First-principles data

Mg3Ag2Zn (Cmmm) | r2SCAN | worst-axis ρ_0λ 11.0 ×10⁻¹⁶ Ω m²
Sr2MgGa4Ge3 (No. 115) | r2SCAN | average interband ε₂ between 800 and 2500 nm 33
amorphous SiSe (atomic ratio Si:Se = 50:50) | r²SCAN+rVV10 (remark: a learned potential made the glass) | density ρ 3.23 g/cm3
CoPdTeO6 (No. 163) | r²SCAN+U | EFG tensor eigenvalue V_zz for O -15.0 ×10²¹ V/m² | (V_xx − V_yy)/V_zz at the O site 0.27 | O NQCC (absolute value) 9.30 MHz | highest pure quadrupole resonance frequency of oxygen 2.75 MHz
BaTe2F10 (No. 15) | r²SCAN+rVV10 shifted to the HSE06 gap | RI at 589 nm (vibration direction 8° from a) 1.61 | real part of the refractive index for E ∥ b at 589 nm 1.67 | refractive index at 589 nm approximately along c* 1.70
rock-salt SrO (No. 225) | LDA | V/N 16.3 A^3/atom; vs measured: volume 17.01 Å³/atom (diffraction)
CuAuAl (No. 40) | r2SCAN | first-neighbor distance r(Cu–Al) 2.61 Å | first-neighbor distance r(Cu–Au) 2.67 Å
FrBeCl3 (No. 12) | r²SCAN+rVV10 | EFG tensor eigenvalue V_zz for Fr -2.90 ×10²¹ V/m² | (V_xx − V_yy)/V_zz at the Fr site 0.27 | EFG tensor eigenvalue V_zz for Be -0.27 ×10²¹ V/m² | (V_xx − V_yy)/V_zz at the Be site 0.94 | Be NQCC (absolute value) 0.339 MHz | highest pure quadrupole resonance frequency of beryllium 0.193 MHz
PtCuIn4 (No. 123) | r2SCAN (remark: metallic, and in good metals electrons carry most of the heat) | B/G ratio 2.53 | P-wave velocity V_P 3.76 km/s | transverse wave speed c_T 1.91 km/s | mean sound velocity v_m 2.15 km/s | Debye temperature T_D 230 K | κ_min 0.55 W/mK
MgCdSe2 (P3m1) | r²SCAN+rVV10 | B/G ratio 3.45 | P-wave velocity V_P 4.01 km/s | transverse wave speed c_T 1.83 km/s | mean sound velocity v_m 2.07 km/s | Debye temperature T_D 204 K | κ_min 0.47 W/mK
Mn2Si (No. 194) | r2SCAN | net magnetization 1.86 T | spin polarisation at the Fermi level 34 %
ScCu4Hg (No. 216) | Meep, on r²SCAN | wire-grid PER at 365 nm 26.0 dB | WGP transmission T (λ = 365 nm) 66 %